Calculated properties

crystal & symmetry & measured & functional & remark & result \\
\hline
Ca$_2$SiO$_4$ & P2$_1$/c, No. 14 & - & HSE06 & - & calculated lowest direct bandgap 6.51 eV; calculated band gap in the presence of spin-orbit coupling 6.51 eV \\
BaIn2Se4 & Fddd & band gap 2.62 eV (single crystal, 11 K, optical energy gap) & HSE06 & - & calculated lowest direct bandgap 2.69 eV; calculated band gap in the presence of spin-orbit coupling 2.55 eV; theoretical density 5.04 g/cm3; energy above the convex hull of competing phases -48 meV per atom \\
MnPo & F-43m, No. 216 & - & HSE06 & - & calculated lowest direct bandgap 2.18 eV \\
Cu2Cl3 & Cc & - & r²SCAN+U & - & calculated lowest direct bandgap 0.23 eV \\
lanthanum nickel oxide LaNi$_2$O$_4$ & C2/c, No. 15 & - & r²SCAN+U & - & calculated lowest direct bandgap 0.89 eV \\
calcium aluminum phosphide Ca$_3$AlP$_3$ & P-1, No. 2 & - & r²SCAN+rVV10 & - & calculated lowest direct bandgap 2.11 eV \\
CeCs₂I₂Br₄ & I4/mmm, no. 139 & - & HSE06 & - & calculated lowest direct bandgap 2.21 eV; calculated band gap in the presence of spin-orbit coupling 1.73 eV; calculated min. direct gap (incl. SOC) 1.92 eV \\
Ca2AsI & R-3m & - & HSE06 & - & calculated lowest direct bandgap 2.56 eV; calculated band gap in the presence of spin-orbit coupling 2.08 eV; calculated min. direct gap (incl. SOC) 2.53 eV \\
thallium bismuth iron oxide Tl$_2$BiFeO$_6$ & C2/c, No. 15 & - & HSE06 & - & calculated lowest direct bandgap 2.39 eV; calculated band gap in the presence of spin-orbit coupling 2.34 eV \\
KNd(CO$_3$)$_2$ & Pmn2$_1$, No. 31 & - & r2SCAN & 4f levels left out & calculated lowest direct bandgap 5.21 eV \\
CsYMnI6 & P312 & - & r²SCAN+U+rVV10 & - & calculated lowest direct bandgap 3.22 eV; calculated band gap in the presence of spin-orbit coupling 2.99 eV \\
ScInSnI6 & P312 & - & HSE06 & - & calculated lowest direct bandgap 2.53 eV; calculated band gap in the presence of spin-orbit coupling 2.25 eV; calculated min. direct gap (incl. SOC) 2.37 eV \\